With DFT-r2SCAN, we obtain for FeI3O9 in P63 (remark: not the ground state) a highest spin moment of any atom of 4.126 μ_B. As measured, it has an ordered moment of 4.08 μB (for Fe, 1.6 K, neutron powder diffraction).
Calculations on a two-dimensional crystal of CrGaS2Br2 in #25 (2L) with DFT-PBE yield a highest spin moment of any atom of 3.212 μ_B.
With PBE+D3(BJ), we obtain for Sb substituting for Mo in WMoSe4 in P-1 (1 in 4) a highest spin moment of any atom of 0.256 μ_B.
Calculations on NaMnO2 in P-1 (+1% uniaxial strain along [001]) with HSE03 yield a highest spin moment of any atom of 3.301 μ_B. Experimentally, unstrained NaMnO2 (P-1) has an ordered moment of 2.92 μB (for Mn, neutron powder diffraction).
Calculations on rutile NiF2 in #136 with DFT (LDA) yield a highest spin moment of any atom of 1.485 μ_B. In experiments on it, the ordered moment is 2 μB (tetragonal, for Ni, 23 K).
With DFT-PBEsol, we obtain for Ni20B6Sn3 in #225 a highest spin moment of any atom of 0.048 μ_B.
With DFT-r2SCAN, we obtain for Tl4Fe3CoO8 in #3 a highest spin moment of any atom of 4.050 μ_B.
With DFT-PBE, we obtain for Sc3NiSi3 in C2/m a highest spin moment of any atom of 0.000 μ_B.
With DFT-PBEsol, we obtain for the point defect Sb_Sn in ZnSnSe2 in #6 (on 1 of 8 sublattice sites) a highest spin moment of any atom of 0.188 μ_B.
Calculations on Cs2V2I3Br3 in #187 ((1,1) superlattice) with DFT-r2SCAN yield a highest spin moment of any atom of 2.580 μ_B.
Calculations on a neutral Ti interstitial in zinc-blende TiC in F-43m (54-atom cell) with DFT-r2SCAN yield a highest spin moment of any atom of 0.416 μ_B.
With DFT-PBE, we obtain for Ta6NbMn6C8 in P6/m a highest spin moment of any atom of 1.100 μ_B.